Computed values

* Ba3Sr12Mg intermetallic in P4/mmm: DFT-r2SCAN calculated band gap 0.00 eV
* LiRh intermetallic in P-6m2: DFT-r2SCAN calculated band gap 0.00 eV [measured: band gap = 0 eV (a metal, no gap)]
* CaAu2Ag2 intermetallic in I4/mmm: DFT (LDA) calculated band gap 0.00 eV
* HfNbWC3 in P3m1, (11-20) surface, 7.9 Å film: DFT-HSE06 calculated band gap 0.00 eV
* CdGe2SeTe2 in P3m1: SCAN+rVV10 calculated band gap 0.00 eV
* Y2CuAgO4 (yttrium copper silver oxide) in P-6m2: EV93 calculated band gap 2.34 eV
* GaAlNP in P3m1, at p = 1.5 GPa: DFT-HSE06 calculated band gap 0.00 eV
* Ag2Cu3Al in P2/m: DFT-r2SCAN calculated band gap 0.00 eV